Simulation summary

compound	space group	system	experiment	functional	result
Cs4VTe4	P42/nmc	-	-	r2SCAN+rVV10	magnetic moment 0.11 μB/atom
GdN	Fm-3m, #225	-	GdN (Fm-3m): band gap 0.95 eV (film, 95 nm, optical absorption)	HSE06	calculated band gap 0.00 eV
Ca2Ag3TaO6	C2/m	-	-	r2SCAN	electron Frohlich coupling 1.27; electron polaron binding 84 meV; electron polaron mass 0.69 m_e; mean longitudinal polar phonon 66 meV
TiZrMo4	F-43m	-	-	r2SCAN	calculated band gap 0.00 eV
SnSc4N3	P6_3/mmc, #194	-	-	r2SCAN	states at the Fermi level per eV per atom of its element (Sc 3d) 0.27; states at the Fermi level per eV per atom of its element (Sn 5s) 0.017; states at the Fermi level per eV per atom of its element (Sn 5p) 0.15; states at the Fermi level per eV per atom of its element (N 2p) 0.017
ZnNa2SiS2Se2	Fmm2, #42	-1.2% biaxial strain in the (010) plane	-	SCAN0	calculated band gap 3.03 eV
Rb6BrCl2F3	C2/m, #12	-	-	r2SCAN+rVV10	distance to the next valence band 0.14 eV
Fe2V3SbP6O24	P1, #1	-	-	r2SCAN+U	field gradient Vzz (Sb) 2.30 ×10²¹ V/m²; field gradient's asymmetry (Sb) 0.66; quadrupole coupling size (Sb) 30.2 MHz; highest NQR line (Sb) 8.45 MHz
Ni3Sr	R-3m, #166	-	-	HSE06	mean Fermi velocity 4.760 10⁵ m/s
Fe2Cs3S4	Pnma, #62	-	-	r2SCAN	mean spins with what they induce (Fe) 4.23 μB
Co2K4Rb2O5	P4_2/mnm, #136	-	-	HSE06	calculated least direct gap 2.86 eV
WNi5Al4	P4/mmm	+1.5% biaxial strain in the (001) plane	-	PBEsol	density of states within about 0.2 eV of the Fermi level 0.598 states/eV per atom; energy relative to the unstrained cell 3.739 meV/atom; mean in-plane stress, positive in tension 3.242 GPa